First-principles data

When N at the O position in monoclinic strontium metaniobate (site 4e at 0.45 0.64 0.71, in the growth that favours it most) is calculated with r²SCAN with HSE06 band edges, the formation energy with Fermi level at valence band top (charge +3) is -3.38 eV, the formation energy with Fermi level at valence band top (charge 0) is 2.67 eV and the formation energy with Fermi level at valence band top (charge -1) is 4.58 eV.

When SrSnN2 in I-42d is calculated with r²SCAN, the strongest Raman line is 492 cm-1, the strongest Raman line percent of area is 56, the strongest Raman line efficiency is 640 ×10⁻⁹ per cm per sr, the total Raman efficiency is 1100 ×10⁻⁹ per cm per sr and the mean electronic permittivity is 5.85.

When Mg$_{0.5}$Si$_{0.5}$O$_{x}$ glass is calculated with r²SCAN+rVV10 (remark: a learned potential made the glass; this method failed its lab check; its conductivities tend to be low), the Allen-Feldman thermal conductivity (600 K) is 1.26 W/(m K).

We ran GGA-PBEsol on Cs in Im-3m and found that its lattice constant a is 6.005 Å. In the lab, Cs (Im-3m) shows a = 6.05 Å (bcc).

When SnInSr$_{2}$ in P2$_{1}$/m, No. 11 is calculated with r²SCAN, the mean interband ε2 from 800 to 2500 nm is 8.8.

When NdTe$_{2}$ (neodymium ditelluride) in P4/nmm, No. 129 is calculated with r²SCANh, the volume is 30.9 Å³ per atom. Experiment gives NdTe2 (P4/nmm) a volume of 29.30 Å³/atom (diffraction).

We ran GGA-PBEsol on Ga$_{7}$As$_{4}$Sb$_{3}$ in R3m, No. 160 and found that its elastic constant C44 is 31.93 GPa, its Poisson's ratio (Hill average) is 0.257, its Vickers hardness (empirical estimate) is 5.205 GPa, its longitudinal speed of sound in a polycrystal is 4.407 km/s, its transverse speed of sound in a polycrystal is 2.519 km/s and its elastic Debye temperature is 284.3 K.

When CsSb$_{2}$F$_{7}$ in C2/c, No. 15 is calculated with HSE, the theoretical least direct gap is 5.92 eV, the theoretical band gap with spin-orbit coupling is 5.70 eV and the theoretical least direct gap with spin-orbit coupling is 5.87 eV.

When Sc$_{2}$Se$_{2}$S in C2/m, No. 12 is calculated with r²SCAN, the r2SCAN gap without the coupling is 1.01 eV.

We ran r²SCAN+SOC on CoYSrO$_{4}$ in Cmcm, No. 63 and found that its valence split off energy is 0.083 eV, its valence spin splitting is 0.00 meV, its valence spin splitting coefficient α is 0.00 eV Å, its conduction spin splitting is 0.00 meV and its conduction spin splitting coefficient α is 0.00 eV Å.

We ran r²SCAN+SOC on holes in BaLaGaS4 in P21/m and found that its highest power factor over relaxation time (300 K) is 9.9 ×10¹⁰ W/(m K² s), its highest power factor over relaxation time (600 K) is 21 ×10¹⁰ W/(m K² s) and its highest power factor over relaxation time (900 K) is 30 ×10¹⁰ W/(m K² s).

We ran r²SCAN on Ta$_{2}$ThO$_{7}$ in C2/m, No. 12 (at 300 K) and found that its cubic forces at classical thermal displacements percent of harmonic is 12, its four phonon percent of heat carrying phonons scattering is 16 and its tunnelling percent of conductivity is 24.

When Mn$_{2}$BeMgTe$_{4}$ in R3m, No. 160 is calculated with PBEsol+DMFT (remark: not the ground state), the largest lasting moment of a d shell in the paramagnet is 4.812 μB and the largest instantaneous moment of a d shell is 4.831 μB.

When AlGa$_{2}$Sb$_{3}$ in I$\bar{4}$m2, No. 119 (+3.6% uniaxial strain along [100], other dimensions held) is calculated with SCAN0, the theoretical band gap is 1.20 eV.

When Te at the P position (site 1 of 2) in In$_{3}$PAs$_{2}$ in Pm, No. 6 (1 in 4) is calculated with LDA, the theoretical gap between filled and empty levels is 0.000 eV.

We ran PET-OMat-S (machine-learned potential) on ordered CaZn$_{1.5}$Cd$_{0.5}$SeTe$_{2}$ in C2, No. 5 and found that its lowest optical phonon at the zone centre (negative if imaginary) is 24.05 cm⁻¹.

We ran HSE06+SOC on holes in YCN$_{2}$F in P2$_{1}$/m, No. 11 and found that its Seebeck coefficient at 300 K (doping 1e+18 per cm³) is 563 μV/K, its Seebeck coefficient at 300 K (doping 1e+19 per cm³) is 365 μV/K, its Seebeck coefficient at 300 K (doping 1e+20 per cm³) is 170 μV/K and its Seebeck coefficient at 300 K (doping 1e+21 per cm³) is 69 μV/K.

When ZnP2S6 in C2/c is calculated with r²SCAN, the elastic constant (C11) is 56.2 GPa, the elastic constant (C12) is 16.8 GPa, the elastic constant (C13) is 16.5 GPa, the elastic constant (C22) is 41.1 GPa, the elastic constant (C23) is 22.8 GPa and the elastic constant (C33) is 49.5 GPa.

We ran r²SCAN on Ta6CoRh5 in Immm and found that its mean Bader basin volume (Ta) is 13.9 Å³, its mean Bader basin volume (Co) is 13.6 Å³ and its mean Bader basin volume (Rh) is 17.5 Å³.

We ran HSE on V$_{2}$FeO$_{6}$ in P1, No. 1 and found that its theoretical band gap is 1.32 eV.

When AlNiScN in P4/nmm, No. 129 is calculated with r²SCAN, the resistivity times mean free path along worst axis is 21.8 ×10⁻¹⁶ Ω m².

We ran r²SCAN on SnGa$_{2}$SrO$_{6}$ in R$\bar{3}$, No. 148 and found that its rms displacement along one axis at 0 K (Sr) is 0.042 Å, its rms displacement along one axis at 0 K (Ga) is 0.037 Å, its rms displacement along one axis at 0 K (Sn) is 0.031 Å and its rms displacement along one axis at 0 K (O) is 0.053 Å.

When BeNaKH$_{4}$ in P6$_{3}$, No. 173 is calculated with r²SCAN+SOC, the valence spin splitting is 0.00 meV and the conduction spin splitting is 0.00 meV.

We ran LDA on Fe$_{6}$Mn in C2/m, No. 12 (remark: not the ground state; doubtful: it includes the strain energy of another functional's geometry) and found that its formation energy is -0.08 eV per atom.

We ran r²SCAN on the (010) surface of RbHg2InTe4 in I222 (4.4 Å film) and found that its surface ionization energy is 5.56 eV.

We ran r²SCAN on Pd$_{2}$YP$_{2}$ in I4/mmm, No. 139 and found that its states at the Fermi level is 0.24 per eV per atom.

When tilasite (CaMgAsO$_{4}$F) is calculated with r²SCAN, the electron density of states mass is 0.50 m_e, the effective density of conduction states at 300 K is 8.7e+18 per cm³, the distance to the next conduction band is 1.47 eV, the hole mass is 6.1 m_e, the hole density of states mass is 6.1 m_e and the effective density of valence states at 300 K is 3.8e+20 per cm³.

We ran r²SCAN+rVV10 on Nb3SeI3Br4 in P3m1 and found that its cohesive energy is 4.00 eV/atom, its density is 5.64 g/cm³ and its formation energy with spin-orbit coupling is -0.963 eV/atom.

When InPtU in P$\bar{6}$2m, No. 189 is calculated with r²SCAN, the resistivity times mean free path along worst axis is 67.6 ×10⁻¹⁶ Ω m².

We ran PBEsol+SOC on a neutral B monovacancy (site 2 of 3) in congolite (iron chlorine boracite) (48-atom cell) and found that its net spin moment of the cell is 26.98 μB, its largest spin moment on one atom is 3.792 μB and its largest orbital moment on one atom, in size is 0.122 μB.

We ran r²SCAN+SOC on wurtzite-stannite Cu2HgGeS4 in Pmn21 and found that its valence spin splitting is 0.00 meV, its valence spin splitting coefficient α is 0.06 eV Å, its conduction spin splitting is 0.00 meV and its conduction spin splitting coefficient α is 0.07 eV Å.

We ran DD-RSH-CAM+SOC on Bi2TeO6 in Ccce (on the lattice of Bi2SeO6) and found that its theoretical band gap is 2.99 eV.